Within TM, Ta2CrFe [Fm-3m] (+3% biaxial strain in the (001) plane) is found to have an average volume per atom of 15 A^3/atom.
Within GAM, CaMg2Te3 [C2/m] is found to have an average volume per atom of 30 A^3/atom.
Within DFT-PBEsol, LaSeF (lanthanum fluoride selenide) [R-3m] is found to have an average volume per atom of 24 A^3/atom.
Mg2AuGaSe4 [I-42m] (pressure: 4 GPa) was studied in DFT-HSE06, where its average volume per atom equals 24 A^3/atom.
Within DFT-HSE06, Pd3PtIn4 [Pm] is found to have an average volume per atom of 18 A^3/atom.
cubic CaSiO3 perovskite [Pm-3m] (at 9 GPa) was studied in DFT-r2SCAN, where its average volume per atom equals 9 A^3/atom. Measurements on CaSiO3 (P-1) at ambient pressure find a volume of 13.23 Å³/atom (diffraction).
zincblende beryllium sulphide [F-43m] (+2% equibiaxial strain in (110)) was studied in DFT-PBEsol, where its average volume per atom equals 15 A^3/atom.
Ga2AlAs3 [C222_1] was studied in PET-OMat-S (machine-learned potential), where its average volume per atom equals 24 A^3/atom.
CsCl-type strontium telluride was studied in DFT-PBEsol, where its average volume per atom equals 33 A^3/atom.
Within DFT-PBEsol, AuCu2Zn [I-4m2] is found to have an average volume per atom of 13 A^3/atom.
KCo(SO4)2 [P-1] was studied in r2SCAN+U, where its average volume per atom equals 13 A^3/atom.
MgPb5Se6 [R32] was studied in LAK, where its average volume per atom equals 36 A^3/atom.
HfTiCr4 [F-43m] (superlattice, 1/1 stacking) was studied in r2SCAN+rVV10, where its average volume per atom equals 14 A^3/atom.
Within DFT-r2SCAN, Au2Ga3Al [C222_1] is found to have an average volume per atom of 18 A^3/atom.
AgMg2InTe4 [I-42m] was studied in r2SCAN+rVV10, where its average volume per atom equals 34 A^3/atom.
K2CuHCl6 [P2_1/c] was studied in r2SCAN+rVV10, where its average volume per atom equals 24 A^3/atom.